Computed values

Crystal; Space group; Case; Method; Remark; Result; measured
ordered SiTe0.5Se1.5; Cm, No. 8; (40-1) face, outermost layer Se, subsurface Te, from the bulk band edges; r2SCAN+rVV10; -; surface ionization energy 5.54 eV; -
In2CuAsS2; I-4m2, No. 119; -; PET-OMat-S (machine-learned potential); -; bulk modulus 57 GPa; -
Au2Sr2SbAs; P-6m2, No. 187; -; r2SCAN+rVV10; -; bulk modulus 61 GPa; -
Cd2RbBO3BrCl; R3, No. 146; -; HSE06; -; calculated band gap 4.10 eV; -
PtPd2Mg3; P-3m1, No. 164; -; r2SCAN; -; states at the Fermi level 0.33 per eV per atom; -
CuBiO2; C2/m, No. 12; -; r2SCAN; -; "electron Frohlich coupling 1.62; electron polaron binding 54 meV; electron polaron mass 0.53 m_e; hole Frohlich coupling 4.53; hole polaron binding 156 meV; mean longitudinal polar phonon 33 meV"; -
PtBa3Se2; Immm, No. 71; -; r2SCAN+rVV10 shifted to the HSE06 gap; -; "refractive index at long wavelengths 2.54; electronic permittivity 6.44; refractive index at 589 nm 2.86; birefringence at long wavelengths 0.034; birefringence at 589 nm 0.090; onset of direct absorption at 1 per μm 2.70 eV"; -
In4SiS4; Cc, No. 9; p-type conduction; r2SCAN with spin–orbit coupling; The undoped crystal's own electrons and holes change the coefficient by 10 μV/K or more up to 10¹⁸ per cm³ at 900 K, and the second set's often at heavier doping and lower temperature too. Those values hang on the gap, and on giving electrons and holes the same relaxation time. r2SCAN usually makes a gap too narrow. HSE06 gives these bands a gap of 1.18 eV; "highest power factor over relaxation time (300 K) 11 ×10¹⁰ W/(m K² s); highest power factor over relaxation time (600 K) 20 ×10¹⁰ W/(m K² s); highest power factor over relaxation time (900 K) 27 ×10¹⁰ W/(m K² s)"; -
Ru2Sr2GeSi; P4mm, No. 99; -; r2SCAN; -; "colour CIELAB (L*) 68; colour CIELAB (a*) 1; colour CIELAB (b*) 2; colour CIELAB (C*) 2"; -
IrCaAs; I41md, No. 109; -; r2SCAN; -; "states at the Fermi level per eV per atom of its element (Ca 3d) 0.21; states at the Fermi level per eV per atom of its element (Ir 5d) 0.61; states at the Fermi level per eV per atom of its element (As 4s) 0.021; states at the Fermi level per eV per atom of its element (As 4p) 0.39"; -
Ru2FeZrC; P4/mmm, No. 123; -; r2SCAN; -; "colour CIELAB (L*) 78; colour CIELAB (a*) 0.00; colour CIELAB (b*) 0.00; colour CIELAB (C*) 0.00"; -
Ga2YLa; Fm-3m, No. 225; -; r2SCAN; -; "reflectance (450 nm) 62 %; reflectance (550 nm) 62 %; reflectance (633 nm) 64 %; reflectance (650 nm) 64 %"; -
Tm6UO12; R-3; -; r2SCAN; -; "rms displacement along one axis at 0 K (Tm) 0.030 Å; rms displacement along one axis at 0 K (U) 0.024 Å; rms displacement along one axis at 0 K (O) 0.055 Å"; -
Zn5BeS4Se2; P3m1, No. 156; -; MACE-MPA-0+D3(BJ) (machine-learned potential); -; bulk modulus 78 GPa; -
Al2ZnGeN4; I-4, No. 82; -; r2SCAN; -; "density 4.75 g/cm³; energy above competing phases 22 meV/atom; cohesive energy 4.92 eV/atom"; -
Na2LuMoO4(PO4); Ibca; Ho on Na's site; r2SCAN with HSE06 band edges; further charges may be stable; "zero phonon line (hole capture at charge +1) 4.28 eV; relaxation energy (hole capture at charge +1) 1.69 eV; mean phonon energy (hole capture at charge +1) 60 meV; classical barrier to nonradiative capture (hole capture at charge +1) 0.99 eV; emission peak if radiative (hole capture at charge +1) 2.58 eV; emission width at 300 K (hole capture at charge +1) 0.83 eV"; -
chromium tetraphosphide; C2/c, No. 15; -; AM05; -; magnetic moment 0.00 μB per atom; -
V2O3(OH)2; C2/m; -; r2SCAN+rVV10; -; "density 3.62 g/cm³; energy above competing phases 50 meV/atom; cohesive energy 5.29 eV/atom"; -
VNbSrO6; C2/c, No. 15; -; r2SCAN; -; calculated band gap 2.36 eV; -
GaAuYCa; P4mm, No. 99; -; r2SCAN; -; "absorption of a small sphere in water (400 to 700 nm) 25 μm²/μm³; absorption of a small sphere in water (700 to 1350 nm) 4.8 μm²/μm³"; -
C9H10HoNO9; P-1, No. 2; -; r2SCAN+rVV10; 4f levels left out; "energy above hull 114 meV/atom; density 2.51 g/cm³"; -
La4Ag3Sn; I4/mmm; Bi substituting for Sn, 1 in 4; OFR2; doubtful: it includes the strain energy of another functional's geometry; substitution energy -0.16 eV; -
ordered Ge0.75Si0.25O2; C2, No. 5; neutral Si-on-Ge antisite (SiGe) (site 1 of 2), vs. pure elements, 24 atoms/cell; MACE-MPA-0+D3(BJ) (machine-learned potential); -; formation energy -3.43 eV; -
InMgYS4; Imma, No. 74; -; r2SCAN; -; "vibrational free energy (50 K) 37 meV/atom; vibrational free energy (100 K) 34 meV/atom; vibrational free energy (200 K) 18 meV/atom; vibrational free energy (600 K) -131 meV/atom; vibrational free energy (1000 K) -352 meV/atom"; -
PtFeW2; I4/mmm, No. 139; -; r2SCAN; -; "states at the Fermi level per eV per atom of its element (W 5d) 0.50; states at the Fermi level per eV per atom of its element (Fe 3d) 0.38; states at the Fermi level per eV per atom of its element (Pt 5d) 0.20"; -
CuLaS2; Pmma, No. 51; -; PBEsol0; -; volume 24.1 Å³ per atom; CuLaS2 (P21/c): volume = 20.86 Å³/atom (diffraction)
ZrHfS3Se; Pm, No. 6; -2% uniaxial strain parallel to [001]; rVV10; -; lowest optical phonon at the zone centre (negative if imaginary) 61.41 cm⁻¹; -
CaSbO2Cl; P21/m, No. 11; -2% biaxial strain parallel to (001); PBEsol; -; "lowest optical phonon at the zone centre (negative if imaginary) 90.48 cm⁻¹; mean electronic relative permittivity 4.110; long-wavelength refractive index (mean over directions) 2.027"; -
Al2GaAg3; Pmmn, No. 59; -; r2SCAN; -; "quadrupole coupling size (Al) 4.43 MHz; highest NQR line (Al) 1.30 MHz"; -
Rb2LiTlI4; P2/m; -; HSE06; -; mean distance from the Li site to its 6 nearest neighbours 3.260 Å; -
Au4Th3; R-3, No. 148; -; r2SCAN; -; "electrons per atom (filled shells, Th 6d) 3.0; band centre from the Fermi level (filled shells, Th 6d) -2.66 eV; electrons per atom (filled shells, Th 5f) 0.5; band centre from the Fermi level (filled shells, Th 5f) -2.32 eV; electrons per atom (filled shells, Au 5d) 9.4; band centre from the Fermi level (filled shells, Au 5d) -5.29 eV"; -
P63/mmc Ta2AlC(0001) on P-4m2 Si3Ge(112) [diamond structure (110)]; -; -; r2SCAN+rVV10; -; "shortest distance across 2.54 Å; interface dipole 0.34 eV"; -